Simulation summary

* Co2Ga2Ge (P-3m1): PBEsol+SOC calculated band gap 0.00 eV
* GaZrBr5 (C2/c): HSE calculated band gap 2.62 eV
* L12 Hf3Al: r²SCAN calculated band gap 0.00 eV
* ScIrO4 (P2/c): r²SCAN calculated band gap 0.00 eV
* SiSe2 (Cmc21): r2SCAN+rVV10 calculated band gap 1.29 eV [experiment: SiSe2 (phase not stated): band gap 2.4 eV]
* Y3InN (Pm-3m), (001) in-plane biaxial strain of +2.25%: r²SCAN calculated band gap 0.00 eV
* SrPt6B2 (P6/mmm): r²SCAN calculated band gap 0.00 eV
* In2B4PSb5 (P3m1), (0001) in-plane biaxial strain of -1.5%: GGA-PBEsol calculated band gap 0.00 eV
* Sc2CS (P63/mmc): r²SCAN calculated band gap 0.00 eV
* FePS3 (C2/m), using the r2SCAN-rVV10 relaxed structure: PBE0 calculated band gap 3.39 eV
* orthorhombic BaCu2Se2, (001) in-plane biaxial strain of +3%, no out-of-plane cell relaxation: GW (G0W0 from r2SCAN) calculated band gap 1.03 eV [experiment: BaCu2Se2 (Pnma): optical gap 1.8 eV (roughly, at room temperature, by optical transmission and diffuse reflectance, on a polycrystal)]
* BaMgBiF (P4/nmm): HSE calculated band gap 1.50 eV [experiment: band gap 0.9 eV (LaOAgS-type (1111) tetragonal, powder, diffuse reflectance)]
* V2Ru3Ge2 (R3m), (11-20) surface, 6.2 Å film: HSE calculated band gap 0.00 eV
* Sr2Hf3O8 (C2/m): r2SCAN+D3(BJ)-ATM calculated band gap 4.85 eV
* CdSnCl6 (R-3): r²SCAN calculated band gap 2.50 eV
* Cu2HgSnTeS3 (Cm): HSE calculated band gap 0.52 eV
* Y2Zn16In (R3m): r²SCAN calculated band gap 0.00 eV
* tetragonal SrHfO3 (I4/mcm): HSE calculated band gap 5.75 eV [experiment: SrHfO3 (cubic perovskite, Pm-3m): band gap 6.1 eV]
* TaSe2 (R-3m), sheet, 4 layers: HSE06+D3(BJ) calculated band gap 0.00 eV [experiment: bulk TaSe2 (2H, P63/mmc): band gap 0 eV (a metal, no gap)]
* ordered K0.5Na0.5AlSi (P4mm): HSE calculated band gap 0.00 eV
* Cu2ZnSiSeSTe2 (Cm): HSE calculated band gap 1.05 eV
* B2O3 (Imm2): DD-RSH-CAM calculated band gap 10.94 eV [experiment: B2O3 (phase not stated): band gap 9.0 eV]
* K2CeNb5O15 (P4/mbm): r2SCAN+U calculated band gap 0.58 eV
* Sr2IrNbO6 (Fm-3m): HSE calculated band gap 3.06 eV
* CaTi4O8 (C2/m): HSE calculated band gap 1.15 eV
* SrNb10SiO19 (P63): HSE calculated band gap 1.18 eV
* ordered AlSb0.5As0.5 (P-3m1), 2/2 SL: HSE calculated band gap 0.00 eV
* Ca2ZnO2Br2 (C2/m): GGA-PBEsol calculated band gap 3.64 eV
* CrRhPd6 (P4/mmm), (110) in-plane biaxial strain of -3%: r2SCAN+rVV10 (remark: doubtful) calculated band gap 0.00 eV
* AlInS3 (R3m): HSE06+D3 (remark: doubtful: two programs disagree under rev-vdW-DF2) calculated band gap 2.81 eV
* Be3Al4As4Te3 (P63): HSE calculated band gap 2.53 eV
* SrYAl4 (F-43m), (110) in-plane biaxial strain of +1%, no out-of-plane cell relaxation: OFR2 calculated band gap 0.00 eV